Computed values

Compound & Space group & Case & Functional & Remark & Result & experiment \\
\hline
NbGe2 & Fddd & - & HSEsol+SOC & - & mean density of states in a window of roughly ±0.2 eV centred on E$_{F}$ 0.265 states/eV per atom & - \\
Zr$_{2}$Pb$_{4}$Sb$_{2}$O$_{13}$ & #44 & - & r²SCAN shifted to the HSE06 gap & - & n$_{∞}$ 2.20; high-frequency dielectric constant 4.85; n(589 nm) 2.28; double refraction at long wavelengths 0.002; birefringence at 589 nm 0.003; direct absorption onset at α = 1 μm⁻¹ 3.58 eV & - \\
SnPtRh & #194 & - & DFT-r2SCAN & - & L* 74; a* 0.00; CIELAB yellow-blue coordinate b* 4; CIELAB chroma C* 4 & - \\
tetragonal Mg₂SnBi & P4/mmm & - & r²SCAN+rVV10 & - & bare plasma frequency ω$_{pl}$ 9.24 eV; Fermi-surface rms average of v$_{F}$ 14.3 ×10⁵ m/s; ρ$_{0λ}$ product 8.54 ×10⁻¹⁶ Ω m²; plasma frequency along the direction where it is lowest 7.52 eV; ħω_p (max) 9.99 eV; ρλ along the most favorable axis 7.58 ×10⁻¹⁶ Ω m² & - \\
PtCoFeMn & #216 & - & DFT-r2SCAN & - & volume per atom 13 Å^3/atom & - \\
orthorhombic calcium tin oxide & - & - & vdW-DF3-opt2 & - & incompressibility 153 GPa & bulk modulus = 163 GPa (high-pressure diffraction) \\
Cu$_{12}$AlLi$_{3}$ & #229 & - & AM05 & doubtful: it includes the strain energy of another functional's geometry & mixing enthalpy with respect to Pm$\bar{3}$m LiCu$_{3}$ and Pm$\bar{3}$m AlCu$_{3}$ -6.062 meV per atom & - \\
Al$_{2}$Ag$_{2}$TeS$_{3}$ & #5 & Te vacancy (VTe) & r²SCAN with HSE06 band edges & - & (+2/0) transition level above the valence band 0.94 eV; (+2/0) transition level below the conduction band 1.66 eV; (0/-1) acceptor level above the valence band 1.93 eV; (0/-1) acceptor level below the conduction band 0.67 eV; (-1/-2) double acceptor level above the valence band 2.31 eV; (-1/-2) double acceptor level below the conduction band 0.29 eV & - \\
Tl$_{3}$RbCs$_{2}$I$_{6}$ & #12 & - & r²SCAN+rVV10 & - & formation energy relative to the convex hull 37 meV per atom; cohesive energy per atom 2.72 eV atom⁻¹; crystallographic density D$_{x}$ 5.01 g/cm^3; ΔH$_{f}$ (incl. SOC) -1.161 eV atom⁻¹ & - \\
ZnCuRu$_{2}$Y$_{4}$ & #166 & - & DFT-r2SCAN & - & volume-normalized absorption cross section of a small nanosphere in water (400–700 nm) 20 μm²/μm³; volume-normalized absorption cross section of a small nanosphere in water (700–1350 nm) 7.1 μm²/μm³ & - \\
Sn$_{7}$Ge$_{24}$MoSbTe$_{31}$ (10$\bar{1}$1) surface & #160 & - & r²SCAN+rVV10 & - & surface energy γ 0.4 J m-2 & - \\
Nb$_{6}$TeS & #200 & - & DFT-PBEsol & - & mean density of states in a window of roughly ±0.4 eV centred on E$_{F}$ 0.552 states/eV per atom; arithmetic mean of the Voigt and Reuss shear moduli 84.81 GPa; Young's modulus E in the Hill approximation 219.8 GPa; max. Γ phonon freq. (computed cell) 287.5 cm^-1; Hill-averaged Poisson ratio 0.296; longitudinal sound velocity v$_{l}$ (polycrystalline) 5.735 km s⁻¹ & - \\
CaP (calcium monophosphide) & #189 & S atom occupying a P lattice site (SP), 4h (1/3, 2/3, z) site with z = 0.2 & DFT-HSE06 & further charges may be stable & (+1/0) donor level above the valence band 0.03 eV; (+1/0) donor level below the conduction band 0.98 eV; (0/-1) acceptor level above the valence band 0.10 eV; (0/-1) acceptor level below the conduction band 0.91 eV & - \\
AlB$_{4}$As$_{5}$ & #160 & - & DFT (LDA) & - & volume per atom 15 Å^3/atom & - \\
glassy (SiO$_{2}$)$_{0.648}$(ZnO)$_{0.253}$(Y$_{2}$O$_{3}$)$_{0.06}$(Na$_{2}$O)$_{0.038}$ & - & - & r²SCAN+rVV10 & a learned potential made the glass; this method failed its lab check; its conductivities tend to be low & k$_{AF}$ (T = 300 K) 0.673 W m⁻¹ K⁻¹; thermal diffusivity κ/(ρc) at 300 K 0.338 mm²/s & - \\
VB (vanadium monoboride) & #62 & - & DFT-r2SCAN & - & ε′(633 nm) 3.2; optical dielectric constant (imaginary part, 633 nm) 22 & - \\
C$_{14}$H$_{34}$N$_{12}$O$_{12}$S$_{4}$ & #2 & - & r²SCAN+rVV10 & - & splitting of the top two valence bands 0.00 eV & - \\
Zn$_{4}$K$_{3}$RbCl$_{12}$ & #155 & - & r²SCAN+rVV10 & - & formation energy relative to the convex hull 123 meV per atom; cohesive energy per atom 2.99 eV atom⁻¹; crystallographic density D$_{x}$ 2.14 g/cm^3 & - \\
RuMnHf$_{2}$ & #225 & - & DFT-r2SCAN & - & ε$_{2}$ at 3 eV excluding the intraband (Drude) term 21; ε$_{2}$ at 5 eV excluding the intraband (Drude) term 11 & - \\
V$_{2}$O$_{3}$F & #63 & - & r²SCAN+U & - & V$_{zz}$ at the F nucleus -7.05 ×10²¹ V/m²; η$_{Q}$(F) 0.13 & - \\
SnNbTiB & #187 & - & DFT-r2SCAN & - & unscreened Drude plasma energy 3.52 eV; unscreened plasma energy (minimum over polarisation directions) 1.91 eV; lowest volume plasmon energy E$_{p}$ 18.40 eV; α$_{s}$ (opaque sample) 47 %; luminous transmittance of a 10 nm thick film 20 %; width of the energy range where the principal components of Re ε differ in sign 0.00 eV & - \\
PtNi$_{2}$Ge & #123 & - & DFT-r2SCAN & - & shear modulus of elasticity 86.4 GPa; E 229 GPa; lateral contraction ratio ν 0.33; crystallographic density D$_{x}$ 12.8 g/cm^3; hydrostatic bulk modulus 220 GPa; elastic anisotropy (universal index) 0.21 & - \\
Mg15Ti2O14NF4 & Pm & - & DFT-r2SCAN & - & minimum plasma energy over polarizations 0.00 eV; intermediate-to-maximum principal plasma frequency ratio 1; solar absorptance of a flat surface 79 %; plasmonic figure of merit −ε′/ε″ at 555 nm 0.00; R at 555 nm 8 % & - \\
K$_{3}$B$_{6}$O$_{10}$Cl (KBOC) & #160 & - & r²SCAN+D3 & - & formation energy -2.6 eV atom⁻¹ & - \\